Computed values

Task: estimate the HSEsol result for Rb2CuP3S9 in P2_1.
Answer: volume 28 Å³ per atom

Task: estimate the r2SCAN result for MoCrB4 in P6/mmm.
Answer: volume 8 Å³ per atom

Q: What does PET-OMat-S+D3(BJ) (machine-learned potential) give for ordered Sc0.5In0.5N in P3m1?
A: The volume is 15 Å³ per atom.

Task: estimate the r2SCAN result for SrAu2O2 in I4_1/amd.
Answer: volume 18 Å³ per atom

Q: What does PBEsol give for Ta in Im-3m (+1% equibiaxial strain in (001))?
A: The volume is 18 Å³ per atom.
As measured, unstrained Ta (Im-3m) has a volume of 18.06 Å³/atom (diffraction).

Q: What does PBEsol give for TiMoN2 in Imm2 (-2.4% equibiaxial strain in (001))?
A: The volume is 9 Å³ per atom.

Q: What does r2SCAN+U+rVV10 give for Mn2NCl in P-3m1?
A: The volume is 17 Å³ per atom.

Q: What does r2SCAN+U+rVV10 give for Cs2FeCrBr6 in Cc?
A: The volume is 31 Å³ per atom.

Task: estimate the LDA result for CoAl3 in P4/mmm.
Answer: volume 13 Å³ per atom

Task: estimate the r2SCAN+rVV10 result for RbBiS2 in C2/c.
Answer: volume 32 Å³ per atom

Q: What does r2SCAN+rVV10 give for Mn5Fe2S8 in Amm2?
A: The volume is 21 Å³ per atom.

Q: What does PBEsol give for B2 MgAu?
A: The volume is 17 Å³ per atom.
As measured, it has a volume of 17.48 Å³/atom (diffraction).

Q: What does SevenNet-l3i5 (machine-learned potential) give for YScGaN3 in Imm2 (at a pressure of 10 GPa)?
A: The volume is 12 Å³ per atom.

Q: What does PBE give for Ta2CN in P4/nmm (+2% biaxial strain in the (100) plane)?
A: The volume is 11 Å³ per atom.

Q: What does SCAN give for GaBP2 in P3m1 (+1.2% equibiaxial strain in (0001))?
A: The volume is 16 Å³ per atom.

Q: What does LDA give for 2H-SnS2 in P-3m1 (+0.75% equibiaxial strain in (0001))?
A: The volume is 22 Å³ per atom.

Q: What does PBE give for rock-salt RbI (at a pressure of 1 GPa)?
A: The volume is 48 Å³ per atom.
Experimentally, RbI (Fm-3m) at ambient pressure has a volume of 49.21 Å³/atom (diffraction).

Task: estimate the r2SCAN result for NbNi6Te2 in I4mm.
Answer: volume 15 Å³ per atom

Q: What does r2SCAN+U give for MnPd2F6 in P312?
A: The volume is 13 Å³ per atom.

Task: estimate the PBE result for CrB-type VB in Cmcm.
Answer: volume 9 Å³ per atom
Experimentally, VB (Cmcm) has a volume of 9.16 Å³/atom (295 K, diffraction).

Task: estimate the r2SCAN result for RbAlSi2O6 in C222_1.
Answer: volume 16 Å³ per atom

Task: estimate the LAK result for lonsdaleite Si.
Answer: volume 20 Å³ per atom
Measurements on Si (Fd-3m) find a volume of 20.02 Å³/atom (298 K, diffraction).

Task: estimate the r2SCAN+rVV10 result for RbMn2ScS4 in Cmme.
Answer: volume 28 Å³ per atom

Task: estimate the r2SCAN result for ScSiB in P6_3/mmc (ISPIN = 1).
Answer: volume 13 Å³ per atom

Task: estimate the r2SCAN result for LiOsSn4 in I4/mcm.
Answer: volume 21 Å³ per atom

Task: estimate the PBEsol result for TlAg4Te3 in P4/mmm.
Answer: volume 25 Å³ per atom

Q: What does PBEsol give for Ga2S3 in C2/m?
A: The volume is 19 Å³ per atom.
When Ga2S3 (Cc) is measured, the volume is 21.34 Å³/atom (294 K, diffraction).

Q: What does PBE give for LaZn in Pm-3m (at 6 GPa)?
A: The volume is 24 Å³ per atom.
As measured, LaZn (Pm-3m) at ambient pressure has a volume of 26.37 Å³/atom (diffraction).

Q: What does PBE give for Tl4SiS4 in P-42_1c?
A: The volume is 31 Å³ per atom.

Task: estimate the r2SCAN result for NaTl2Sn in I4/mmm.
Answer: volume 28 Å³ per atom

Task: estimate the PBE result for rock-salt LaSb in Fm-3m.
Answer: volume 35 Å³ per atom
As measured, it has a volume of 33.93 Å³/atom (diffraction).

Q: What does AM05 give for Ti2CAs in R-3m?
A: The volume is 13 Å³ per atom.